r2SCAN gives MnZrS3 (space group P21/m) a square root of the a-axis mean-square displacement of Mn at 298 K of 0.095 Å, a √⟨u_b²⟩ of Mn at 298 K of 0.100 Å, a square root of the c-axis mean-square displacement (MSD) of Mn at 298 K of 0.103 Å, a square root of the a-axis mean-square displacement of Zr at 298 K of 0.075 Å, a √⟨u_b²⟩ of Zr at 298 K of 0.065 Å and a square root of the c-axis mean-square displacement (MSD) of Zr at 298 K of 0.071 Å. r2SCAN predicts that NaHgPO4 (space group Cmcm) has a calculated smallest valence-to-conduction band separation at the same k-point of 2.39 eV and a calculated band-gap energy (incl. SOC) of 2.15 eV. r²SCAN+rVV10 gives AgHg2InS4 (space group I-42m) a m_h* (ab plane) of 0.84 m0 and a hole eff. mass (c direction) of 0.48 m0. r2SCAN gives scandium sesquioxide (space group R-3c) a density of 3.93 g cm⁻³, an E_compound − E_competing phases of 38 meV atom⁻¹ and a cohesive energy of 7.12 eV/atom. Experimentally, Sc2O3 (Ia-3) has a cohesive energy of 7.03 eV per atom (with the zero-point motion left in, extrapolated to 0 K, from enthalpies of formation and atomisation). Experimentally, Sc2O3 (cubic, Ia-3) has a density of 3.864 g/cm³ (298 K). r²SCAN+rVV10 with HSE06 band edges gives the PbTi3O7(100)/Bi2In4S9(001) interface a valence-band edge of PbTi3O7 above that of Bi2In4S9 of -0.86 eV. r2SCAN gives NpCoC2 (space group Amm2) a calculated band-gap energy (incl. SOC) of 0.00 eV. HSE06 predicts that CaMg3GeN4 (space group Cm) has a calculated E_gap of 2.32 eV. r2SCAN gives the (101) surface of Nb2RuPtSn2 (space group I-42d) (ending in half a plane of Pt over NbSn and Ru, from the bulk band edges) a surface electron affinity (EA) of 3.94 eV. r²SCAN+rVV10 predicts that RbNaZnS2 (space group C2/c) has a CBM effective mass of 0.29 m0. HSE06 predicts that the (100) surface plane of wurtz-stannite AgCd2GaSe4 (space group Pmn21) (AgGaSe2 termination above Se, from the bulk band edges) has a surface ionization potential (IP) of 6.12 eV. r2SCAN gives delafossite PdCoO2 (space group R-3m) (+1.5% uniaxial strain along [0001]) a min. optical phonon freq. at Γ (imag. as negative) of 159.5 cm-1, a ρ_ab (phonon-limited, 300 K) of 3.311 μΩ-cm, a c-axis ρ_e-ph at 300 K of 874.8 μΩ-cm, an electron-phonon coupling strength λ of 0.059 and an electronic mean free path at T = 300 K of 47.84 nm. In experiments on unstrained PdCoO2 (R-3m), the resistivity is 1070 μΩ cm (single crystal, along c, 300 K). In experiments on unstrained PdCoO2 (delafossite, R-3m), the resistivity is 2 μΩ cm (in the basal plane, 298 K). r²SCAN with spin–orbit coupling gives Cu2ZnSiTe2Se2 (space group Fmm2) a VB spin splitting of 11 meV, a valence-band linear Rashba/Dresselhaus spin-splitting coefficient of 0.44 eV Å, a spin-orbit-induced spin splitting in the conduction band of 13 meV and a spin-splitting parameter α of the conduction band of 0.40 eV Å.